Computed values

Ta2Ru3Al in P4/mmm by DFT-r2SCAN -> volume per atom 15 Å^3/atom
VSi2 in Fddd, #70 by DFT-r2SCAN -> volume per atom 13 Å^3/atom [lab value: VSi2 (P6422): volume = 12.82 Å³/atom (diffraction)]
GaAlS2Se in Cm, #8 by BEEF-vdW -> volume per atom 24 Å^3/atom
CoGeO3 in R32, spins alternating (10-10) planes by DFT-r2SCAN -> volume per atom 10 Å^3/atom [lab value: CoGeO3 (C2/c): volume = 11.11 Å³/atom (diffraction)]
InPd4Sn in Cmmm, #65 by HSEsol -> volume per atom 16 Å^3/atom
Cu2V3 in I4/mmm, #139 by PET-OMat-S (machine-learned potential) -> volume per atom 13 Å^3/atom
gamma-Ni3Mo by DFT-r2SCAN -> volume per atom 12 Å^3/atom [lab value: volume = 11.90 Å³/atom (diffraction)]
V11SnS16 in P2/m, #10 by DFT-r2SCAN -> volume per atom 17 Å^3/atom
Ti4InN5 in P-3m1, #164 by DFT-r2SCAN -> volume per atom 11 Å^3/atom
Ca2HgNSb in P4/mmm by vdW-DF3-opt2 -> volume per atom 22 Å^3/atom
LaH2I in R-3m, #166 by rev-vdW-DF2 -> volume per atom 21 Å^3/atom
NbCo2ScO6 in R3, #146 by PBE+U -> volume per atom 11 Å^3/atom